Mg4Te3Se [Cm]; vdW-DF-C09; calculated bandgap 2.2 eV
breithauptite (nickel antimonide), under 5 GPa pressure; DFT (PBEsol) (remark: without LO-TO splitting); highest Γ-point phonon frequency 289 cm⁻¹
rock-salt cobalt monohydride; DFT (r2SCAN); calculated Eg^dir 0.22 eV
triclinic V2MoO8 [P1]; DFT (r2SCAN); theoretical density 3.71 g/cm^3; atomization energy per atom 5.73 eV per atom
BSb [P-6m2]; r²SCAN+rVV10; calculated min. direct gap 0.330 eV
Ta2MoN3 [P-6m2]; DFT-LDA; density of states within about 0.2 eV of the Fermi energy 0.388 states/eV per atom
cubic cadmium sulfide (CdS) [Pm-3n]; DFT (r2SCAN); atomic volume 31 Å^3/atom; vs observed: CdS (F-43m): volume = 24.81 Å³/atom (diffraction)
Ba3LaCrTc3O12 [Pmm2]; r²SCAN+U; theoretical density 7.05 g/cm^3; E_hull (compound itself excluded from the hull) 29 meV per atom
orthorhombic Ga3N2P [Imm2]; DFT (PBEsol); atomic volume 14 Å^3/atom
cubic Li3NiH [Pm-3m]; DFT (r2SCAN); maximum atomic magnetic moment μ_max 0.70 Bohr magnetons; magnetization 0.01 T; absolute DOS spin polarization at EF 58 %; energy gain of the FM state over the most stable alternative spin configuration 19 meV per magnetic atom
NaCl-type scandium antimonide, +1% (110) biaxial strain; DFT (r2SCAN); intrinsic resistivity at 300 K 18 uOhm cm
rhombohedral ordered Ga0.2Al0.8N [R3m]; DFT (PBE); elastic stiffness c13 75.02 GPa; elastic stiffness c33 418.5 GPa; elastic stiffness c44 100.2 GPa
orthorhombic yttrium metaborate (YB3O6) [Ibam]; r²SCAN+rVV10; theoretical density 3.72 g/cm^3; E_hull (compound itself excluded from the hull) 4 meV per atom; atomization energy per atom 7.01 eV per atom
tetragonal Zr3Cd2 [I4/mmm]; PBEsol with the coupling to phonons; electronic specific heat coefficient γ 14.64 mJ/(mol K²)
monoclinic K2C3O4F6 [Cm]; PBE0; calculated bandgap 8.4 eV
cubic NaMoReO6 [F-43m]; DFT (PBE); enthalpy of formation -1.9 eV per atom